{"formula": "C6H17AsN2O5", "sg": "No. 2", "xc": "HSE06", "computed min. direct gap [eV]": 5.62, "computed Eg (with SOC) [eV]": 5.59}
{"formula": "Rb2PuI4Cl2", "sg": "No. 2", "xc": "HSE06", "computed min. direct gap [eV]": 1.51}
{"formula": "Li4BaAs2", "sg": "No. 166", "xc": "r²SCAN", "computed min. direct gap [eV]": 1.60}
{"formula": "Tl3Cr2O8", "sg": "No. 166", "xc": "HSE06", "computed min. direct gap [eV]": 0.91, "computed Eg (with SOC) [eV]": 0.76}
{"formula": "titanium dioxide-B", "xc": "GW (G0W0 from r2SCAN)", "computed min. direct gap [eV]": 4.72, "Z(VBM)": 0.73, "QP weight at the CBM": 0.73, "lab value": "TiO2 (anatase, I41/amd): smallest direct gap 3.98 eV (experiment quoted from earlier work)"}
{"formula": "C6H4AgN3O3", "sg": "No. 14", "xc": "HSE06", "computed min. direct gap [eV]": 3.72, "computed Eg (with SOC) [eV]": 3.67}
{"formula": "Li3Sr2C6O6N6F", "sg": "No. 176", "xc": "r²SCAN", "computed min. direct gap [eV]": 4.55}
{"formula": "LiBiHgF6", "sg": "No. 163", "xc": "HSE06", "computed min. direct gap [eV]": 4.77, "computed Eg (with SOC) [eV]": 4.07, "computed minimum vertical band gap in the presence of SOC [eV]": 4.51}
{"formula": "K2Cd(TeO3)2", "sg": "No. 166", "xc": "HSE06", "computed min. direct gap [eV]": 4.82, "computed Eg (with SOC) [eV]": 4.81, "computed minimum vertical band gap in the presence of SOC [eV]": 4.81}
{"formula": "K2LiIrH6", "sg": "No. 164", "xc": "r²SCAN", "computed min. direct gap [eV]": 3.72, "computed Eg (with SOC) [eV]": 3.37}
{"formula": "zircon-type neodymium vanadate", "xc": "r2SCAN0", "remark": "4f levels left out", "computed min. direct gap [eV]": 5.71, "lab value": "optical gap 3.72 eV (zircon, single crystal, 298 K, direct, from Urbach-edge fit, optical absorption)"}
{"formula": "KNa2PO2S2", "sg": "No. 5", "xc": "HSE06", "computed min. direct gap [eV]": 5.07, "computed Eg (with SOC) [eV]": 4.63}
{"formula": "AlGeI", "sg": "No. 63", "xc": "r2SCAN+rVV10", "computed min. direct gap [eV]": 0.64, "computed Eg (with SOC) [eV]": 0.63}
{"formula": "Li2PbPdCl8", "sg": "No. 2", "xc": "HSE06", "computed min. direct gap [eV]": 1.52, "computed Eg (with SOC) [eV]": 1.47, "computed minimum vertical band gap in the presence of SOC [eV]": 1.50}
{"formula": "CdIn3As3Te", "sg": "R3m", "xc": "HSE06", "computed min. direct gap [eV]": 0.50, "computed Eg (with SOC) [eV]": 0.33}
{"formula": "C11H14ClNOS", "sg": "No. 4", "xc": "HSE06", "computed min. direct gap [eV]": 3.61, "computed Eg (with SOC) [eV]": 3.50}